{"compound": "Cr1 S2", "space_group": "R3m, No. 160", "method": "r²SCAN+rVV10", "heat capacity at constant volume (50 K) [J/(mol K)]": 6.9, "heat capacity at constant volume (100 K) [J/(mol K)]": 25.2, "heat capacity at constant volume (200 K) [J/(mol K)]": 52.5, "heat capacity at constant volume (298 K) [J/(mol K)]": 63.0, "heat capacity at constant volume (600 K) [J/(mol K)]": 71.7, "heat capacity at constant volume (1000 K) [J/(mol K)]": 73.8}
{"compound": "Al8 Co4 Ir3 Rh1", "space_group": "P4/mmm, No. 123", "method": "PBEsol+DMFT", "linear specific heat coefficient γ [mJ/(mol K²)]": 21.95}
{"compound": "Am1 Cu1 Rb1 S3", "space_group": "Cmcm, No. 63", "method": "r²SCAN+rVV10", "E_hull [meV/atom]": 0.0, "cohesion energy [eV atom⁻¹]": 4.19, "Fermi-level density of states [per eV per atom]": 0.39, "γ_bare [mJ/(mol K²)]": 5.58, "calculated density [g/cc]": 5.54, "SOC-corrected formation energy [eV atom⁻¹]": -1.419}
{"compound": "zincblende InBi", "method": "r²SCAN+rVV10", "E_hull [meV/atom]": 0.0, "cohesion energy [eV atom⁻¹]": 2.64, "Fermi-level density of states [per eV per atom]": 0.02, "γ_bare [mJ/(mol K²)]": 0.10, "calculated density [g/cc]": 7.11, "SOC-corrected formation energy [eV atom⁻¹]": -0.033}
{"compound": "Hf8 Pt1 Ru3", "space_group": "P4/mmm, No. 123", "method": "PBEsol+DMFT", "linear specific heat coefficient γ [mJ/(mol K²)]": 27.30}
{"compound": "3R-NbS2", "space_group": "R3m, No. 160", "system": "+4.5% shear deformation between [11-20] and [0001]", "lab value": "NbS2 (P63/mmc): Sommerfeld coefficient 18.39 mJ/(mol K²) (below 10 K, from the heat capacity, on a polycrystal)", "method": "PBEsol+DMFT", "linear specific heat coefficient γ [mJ/(mol K²)]": 7.482}
{"compound": "Al1 C1 Mo2", "space_group": "R3m, No. 160", "method": "r²SCAN", "E_hull [meV/atom]": 77, "cohesion energy [eV atom⁻¹]": 5.78, "Fermi-level density of states [per eV per atom]": 0.45, "γ_bare [mJ/(mol K²)]": 4.28, "calculated density [g/cc]": 7.25}
{"compound": "Ir4 Sc5 Si10", "space_group": "P4/mbm, No. 127", "method": "r²SCAN", "E_hull [meV/atom]": 0.0, "cohesion energy [eV atom⁻¹]": 5.91, "Fermi-level density of states [per eV per atom]": 0.37, "γ_bare [mJ/(mol K²)]": 16.5, "calculated density [g/cc]": 6.80, "SOC-corrected formation energy [eV atom⁻¹]": -0.893}